{"formula": "Hf3Zr3GaBi2", "sg": "P-62m", "case": "+1.5% biaxial strain in the (11-20) plane", "xc": "r²SCAN", "lattice parameter a [Å]": 7.687, "cell parameter along the c axis [Å]": 4.047, "theoretical density [g/cm3]": 10.54, "mean nearest-neighbour (NN) spacing [Å]": 2.862, "shortest Hf–X distance (X in the first shell) [Å]": 2.696, "distance from Hf to its farthest first-shell neighbor [Å]": 3.527}
{"formula": "L12 FePd3", "case": "Ca(Pd), sublattice concentration 1/24", "xc": "r²SCAN", "lattice parameter a [Å]": 3.888, "average bond length at the dopant site (12 nearest neighbors) [Å]": 2.825, "atomic volume change ΔΩ/Ω0 [%]": 2.099}
{"formula": "perovskite copper selenite", "sg": "Pnma", "case": "Te(Se), 12.5% Te-doped", "xc": "r²SCAN", "lattice parameter a [Å]": 6.052, "b [Å]": 7.256, "cell parameter along the c axis [Å]": 5.392, "average bond length at the dopant site (3 nearest neighbors) [Å]": 1.898, "atomic volume change ΔΩ/Ω0 [%]": 1.043}
{"formula": "dizirconium silicide", "sg": "I4/mcm", "experiment": "a = 6.609, c = 5.298 Å (C16)", "xc": "GGA-PBEsol", "lattice parameter a [Å]": 6.553, "cell parameter along the c axis [Å]": 5.267}
{"formula": "Y2MnAuC", "sg": "P4/mmm", "case": "N substituting for C, 1 in 6", "xc": "r²SCAN", "lattice parameter a [Å]": 4.943, "cell parameter along the c axis [Å]": 3.892, "average bond length at the dopant site (2 nearest neighbors) [Å]": 1.947, "atomic volume change ΔΩ/Ω0 [%]": -0.629}
{"formula": "double perovskite La2ZnRhO6", "experiment": "a = 5.584 Å (powder, X-ray diffraction, on the paper's own axes)", "xc": "r²SCAN", "lattice parameter a [Å]": 5.585, "b [Å]": 5.671, "cell parameter along the c axis [Å]": 9.613, "theoretical density [g/cm3]": 7.227, "mean nearest-neighbour (NN) spacing [Å]": 2.091, "lattice angle β of the conventional cell [degrees]": 125.1}
{"formula": "ScZr3N", "sg": "Pm-3m", "xc": "r²SCAN", "lattice parameter a [Å]": 4.568, "theoretical density [g/cm3]": 5.795, "mean nearest-neighbour (NN) spacing [Å]": 2.473}
{"formula": "NbSi2C3", "sg": "I-4m2", "xc": "GGA-PBEsol", "lattice parameter a [Å]": 3.159, "cell parameter along the c axis [Å]": 13.93, "theoretical density [g/cm3]": 4.425, "mean nearest-neighbour (NN) spacing [Å]": 1.931}
{"formula": "MgHgZn2Te4", "sg": "Amm2", "case": "(010) biaxial strain, ε = -2%", "xc": "HSE", "lattice parameter a [Å]": 4.375, "b [Å]": 9.050, "cell parameter along the c axis [Å]": 12.49, "theoretical density [g/cm3]": 5.814, "mean nearest-neighbour (NN) spacing [Å]": 2.686, "shortest Mg–X distance (X in the first shell) [Å]": 2.753}
{"formula": "SnPb3SeTe3", "sg": "R3m", "xc": "r²SCAN", "lattice parameter a [Å]": 4.528, "cell parameter along the c axis [Å]": 44.37, "theoretical density [g/cm3]": 7.601, "mean nearest-neighbour (NN) spacing [Å]": 3.174}
{"formula": "CuHg(SeO3)2", "sg": "P2_1/c", "xc": "rev-vdW-DF2", "lattice parameter a [Å]": 7.646, "b [Å]": 10.490, "cell parameter along the c axis [Å]": 7.417, "β [degrees]": 94.33}
{"formula": "Zn4S2SeTe", "sg": "Fmm2", "xc": "HSE", "lattice parameter a [Å]": 5.679, "cell parameter along the c axis [Å]": 11.33, "theoretical density [g/cm3]": 4.837, "mean nearest-neighbour (NN) spacing [Å]": 2.425}